Computed values

HfSn4S9Se, neutral S vacancy (site 9 of 9) in a sheet, 30-atom cell | PBEsol | IP: 5.53 eV
Bi2Pb2Se5 (P-3m1, #164) | r2SCAN+rVV10 | root-mean-square displacement of Pb along one axis at 0 K: 0.039 Å | root-mean-square displacement of Bi along one axis at 0 K: 0.038 Å | root-mean-square displacement of Se along one axis at 0 K: 0.045 Å
MoCa2O5 (C2, #5) | mTASK | computed direct band gap: 4.109 eV
Cu3O3F (P-1, #2) | r2SCAN | mean atoms-in-molecules (AIM) basin volume for Cu: 9.6 Å3 | mean atoms-in-molecules (AIM) basin volume for O: 11.2 Å3 | mean atoms-in-molecules (AIM) basin volume for F: 10.9 Å3
Zn6PdLa (P4/mmm, #123) | r2SCAN | 3d orbital population per Zn atom (occupied states): 10 | occupied Zn 3d band center relative to the Fermi level: -7.33 eV
Ru5V7 (Cmmm, #65) | r2SCAN | vanadium 3d density of states at the Fermi energy per eV per vanadium atom: 1.12 | ruthenium 4d density of states at the Fermi energy per eV per ruthenium atom: 0.43
MnHfAs (Pnma, #62) | r2SCAN | plasma energy: 2.49 eV | rms band velocity at the Fermi level: 2.55 ×10⁵ m/s | ρλ: 21.4 ×10⁻¹⁶ Ω m² | lowest Drude plasma frequency: 2.42 eV | ħω_p (max): 2.61 eV | ρλ product along the best axis: 20.5 ×10⁻¹⁶ Ω m²
Nb2LuRb2CsO8 (P-3m1, #164) | G0W0 from r2SCAN (with r2SCAN's spin-orbit coupling added) | computed G0W0+SOC direct band gap: 6.94 eV | computed G₀W₀+SOC gap difference Eg(direct) − Eg(fundamental): 0.08 eV
Sr2B5O9(OH)·H2O (P1, #1) | r2SCAN | C45: 13.1 GPa | C46: 1.4 GPa | C56: 4.7 GPa
BiAlMnSc2 (P21, #4) | r2SCAN+rVV10 | magnetic moment: 0.00 μB/atom
tetragonal silicon(IV) sulfide | PET-OMat-S (machine-learned potential) | formation energy from the elements: -0.64 eV per atom; vs experiment: SiS2 (Ibam): formation enthalpy = -250 kJ/mol (298 K, thermochemical tables)
Rb2NaRhF6 (Fm-3m), at 300 K | r2SCAN | frequency below which phonons contribute 50% of κL in 100 nm grains: 56 cm-1 | frequency below which phonons contribute 90% of κL in 100 nm grains: 114 cm-1
kesterite ZnAg2GeSe4, at 300 K | r2SCAN | a-axis lattice thermal conductivity: 0.60 W/mK | κL,b: 0.60 W/mK | κL along c: 0.49 W/mK
ZnFeSc2 (P4/mmm, #123) | r2SCAN+SOC | local orbital moment on Fe for spin quantisation along the a axis: 0.055 Bohr magnetons
Pd3AgCl8 (C2/m, #12) | r2SCAN+rVV10 | electron effective mass along b: 0.94 m0 | effective mass of electrons along the crystallographic c axis: 10 m0
Ga3Pt2Mg3 (Cmcm, #63) | r2SCAN | volume-normalised absorption cross-section of a small spherical particle in water over 400–700 nm: 22 μm²/μm³ | volume-normalised absorption cross-section of a small spherical particle in water over 700–1350 nm: 3.1 μm²/μm³